DFT results

r2SCAN meta-GGA run on CsRbH2Cl4 (No. 97) finished: volume per atom = 28.4 Å³ per atom
HSE06 hybrid DFT run on WPt6Sn (No. 123) finished: volume per atom = 15.7 Å³ per atom
r2SCAN meta-GGA run on magnesium metastannate (MgSnO3) (No. 62) finished: volume per atom = 11.0 Å³ per atom
HISS run on CaCoS2O8 (No. 12) finished: volume per atom = 12.4 Å³ per atom
EAM (force field) run on Pt3Cu4 (No. 160), biaxially strained by -1.5% in the (10-10) plane finished: volume per atom = 12.8 Å³ per atom
EAM (force field) run on Ti3Al7 (C2/m) finished: volume per atom = 17.1 Å³ per atom
SevenNet-l3i5 (machine-learned potential) run on Ti6Al2O (No. 164) finished: volume per atom = 15.2 Å³ per atom
r²SCAN+rVV10 run on C14H14O3 (No. 2) finished: volume per atom = 8.5 Å³ per atom
optPBE-vdW run on Zr6CoSe2 (No. 189) finished: volume per atom = 19.6 Å³ per atom
r2SCAN meta-GGA run on GaSiO3 (I41/a) finished: volume per atom = 15.7 Å³ per atom
PET-OMat-S (machine-learned potential) run on Ca2Ag (P-62m) finished: volume per atom = 31.0 Å³ per atom
r2SCAN meta-GGA run on Rb5K3Th2Se8 (No. 1) finished: volume per atom = 39.5 Å³ per atom
r2SCAN meta-GGA run on Zn4Ga (No. 12) finished: volume per atom = 15.3 Å³ per atom
r2SCAN meta-GGA run on ytterbium hexaboride (YbB6) (No. 221) finished: volume per atom = 9.9 Å³ per atom
r2SCAN meta-GGA run on La3Ni (No. 62) finished: volume per atom = 29.6 Å³ per atom
r2SCAN meta-GGA run on WFeRuIr (No. 47) finished: volume per atom = 13.8 Å³ per atom
MACE-MPA-0 (machine-learned potential) run on TeSO4 (Ima2) finished: volume per atom = 16.0 Å³ per atom
r2SCAN meta-GGA run on TiCo3B2 (P6/mmm) finished: volume per atom = 9.6 Å³ per atom
DFT-LDA run on beta-mercury sulfide (No. 216) finished: volume per atom = 24.8 Å³ per atom; vs measured: volume = 25.05 Å³/atom (diffraction)
r2SCAN meta-GGA run on Mn3Co (Immm) finished: volume per atom = 13.8 Å³ per atom
r2SCAN meta-GGA run on Mn2Ni3Al (No. 164) finished: volume per atom = 12.1 Å³ per atom
r²SCAN+rVV10 run on Y4TiSb5 (P-3m1) finished: volume per atom = 28.2 Å³ per atom
r2SCAN meta-GGA run on Ra3CoN3 (P63/m) finished: volume per atom = 25.0 Å³ per atom
revPBE0 run on Cd3Se2Te (No. 119) finished: volume per atom = 31.6 Å³ per atom
HSE12s run on TaZr2SiC4 (No. 156), at p = 4.5 GPa finished: volume per atom = 13.8 Å³ per atom
PET-OMat-S (machine-learned potential) run on Pd3Zn (No. 225) finished: volume per atom = 15.1 Å³ per atom
r2SCAN meta-GGA run on CaMnPd6 (No. 123) finished: volume per atom = 16.0 Å³ per atom
rev-vdW-DF2 run on CdI2-type zirconium ditelluride finished: volume per atom = 29.7 Å³ per atom
r2SCAN meta-GGA run on DyBi3O6 (No. 148) finished: volume per atom = 17.3 Å³ per atom
r²SCAN+rVV10 run on Sc5Se8 (No. 12) finished: volume per atom = 24.5 Å³ per atom
r2SCAN meta-GGA run on LiNbOsSn (No. 216) finished: volume per atom = 15.8 Å³ per atom
DFT (PBEsol) run on BaCuAs2 (No. 63) finished: volume per atom = 21.9 Å³ per atom